Simulation summary

Formula  Space group  System  Theory  Remark  Result  measured
Lu4Hf3O12  P-1  temp. 300 K  r²SCAN  -  lattice heat conductivity 5.8 W/(m K); lattice thermal conductivity κl in the absence of isotopic disorder 5.8 W/(m K); lattice thermal conductivity at a grain size of 100 nm 3.6 W/(m K); lattice component of thermal diffusivity 2.2 mm²/s; CV per unit volume 2.58 MJ/(m³ K); anharmonic phonon line width in % of frequency (heat-capacity-weighted average) 2.1  -
silver tantalate  R-3c  Cl substituting for O, chemical potentials set by the host's decomposition products  r2SCAN with HSE06 band edges  further charges may be stable  defect formation enthalpy with the Fermi energy at midgap 3.00 eV  -
CeMn2Si2  I4/mmm  -  r²SCAN  -  5d-projected electron count per Ce site in the occupied bands 2.4; occupied Ce 5d band center relative to the Fermi level -2.95 eV; 4f-projected electron count per Ce site in the occupied bands 1.2; occupied Ce 4f band center relative to the Fermi level -0.36 eV; 3d-projected electron count per Mn site in the occupied bands 5.6; occupied Mn 3d band center relative to the Fermi level -3.16 eV  -
SnGe2TeSe2  Cmc21  -  r2SCAN+rVV10  -  monolayer E_vac − E_VBM 4.79 eV; electron affinity (EA) of a single layer 3.90 eV; layer height h from lowest to highest nucleus 5.74 Å; layer-to-layer distance in the crystal 8.81 Å; shortest interlayer contact distance d_min 2.98 Å  -
wolframite-type ScNbO4  P2/c  -  DFT-LDA  -  theoretical band-gap energy 3.49 eV  band gap 4.8 eV (monoclinic wolframite-type, powder, UV-vis diffuse reflectance)
Mn3Cr3Sn2O16  Cm  -  r2SCAN+U shifted to the HSE06 gap  -  static refractive index n(0) 2.35; ε_inf 5.52; refractive index at 589 nm 2.59; zero-frequency electronic birefringence Δn(0) 0.260; birefringence at 589 nm 0.355; lowest photon energy with direct absorption coefficient α_dir ≥ 1 μm⁻¹ 2.18 eV  -
AlIn2B3P3Sb3  P31m  -  HSE  -  cell volume per atom 20.8 Å3/atom  -
UH2O4  Cmce  +2% biaxial strain in the (100) plane  DSH  -  theoretical band-gap energy 6.13 eV  -